Calculated properties

- La₃Ru₂Cu intermetallic (P4/mmm, tetragonal): r2SCAN (remark: metallic, and in good metals electrons carry most of the heat) B/G ratio 4.00, longitudinal elastic wave velocity (vl) 3.51 km s⁻¹, speed of sound (transverse waves) 1.52 km s⁻¹, mean sound speed 1.72 km s⁻¹, Debye temperature θD 180 K, theoretical minimum κL 0.45 W/mK
- Cu₂In₂SeS₃ (C2, monoclinic): r²SCAN with spin–orbit coupling (remark: The undoped crystal's own electrons and holes change the coefficient by 10 μV/K or more up to 10¹⁹ per cm³ at 600 K and up to 10²⁰ at 900 K, and the second set's often at heavier doping and lower temperature too. Those values, of which some even have their sign reversed, hang on the gap, and on giving electrons and holes the same relaxation time. r2SCAN usually makes a gap too narrow. HSE06 gives these bands a gap of 1.09 eV) smallest eigenvalue of the σ/τ tensor at zero doping and 300 K 0.0058 ×10¹⁸ per Ω m s, smallest eigenvalue of the σ/τ tensor at zero doping and 600 K 0.27 ×10¹⁸ per Ω m s, smallest eigenvalue of the σ/τ tensor at zero doping and 900 K 1.1 ×10¹⁸ per Ω m s
- tetrapotassium cadmium hexachloride (R3̄c, rhombohedral): HSE06 lattice constant a 12.24 Å, cell parameter along the c axis 15.04 Å, ρ 2.458 g/cm³, average nearest-neighbour interatomic distance 2.860 Å, smallest first-neighbour distance of cadmium 2.655 Å, maximum distance from Cd to its first-shell neighbors 2.655 Å; vs experiment: a = 12.092, c = 14.809 Å (diffraction), density 2.655 g/cm³ (single crystal, 293 K, flotation)
- P63/mmc Os(0001) on P-3m1 Ge2As2Te5(0001): r²SCAN+rVV10 (remark: this method failed a lab check: work of separation) work of separation W_sep 1.77 J/m^2
- non-crystalline Fe–Co–Ni–P (48 at.% Fe, 22 at.% Co, 19 at.% Ni and 11 at.% P): r2SCAN (remark: a learned potential made the glass) mass density 7.82 g/cm³
- PdCu₄Zn₄ intermetallic (I4/mmm, tetragonal): r2SCAN bulk modulus 141 GPa
- strontium bismuth antimonide SrBiSb (Cmcm, orthorhombic), 121Sb Mössbauer spectrum: r²SCAN+rVV10 Sb Mössbauer isomer shift with respect to InSb -1.20 mm/s, antimony nuclear quadrupole coupling e²Qq 18.60 mm/s, electric field gradient (EFG) Vzz at antimony nuclei -42.4 ×10²¹ V/m², (Vxx − Vyy)/Vzz at the Sb site 0.04
- AgMnH2Cl8 (C2/m): r²SCAN+U+rVV10 electron band mass 3.10 m₀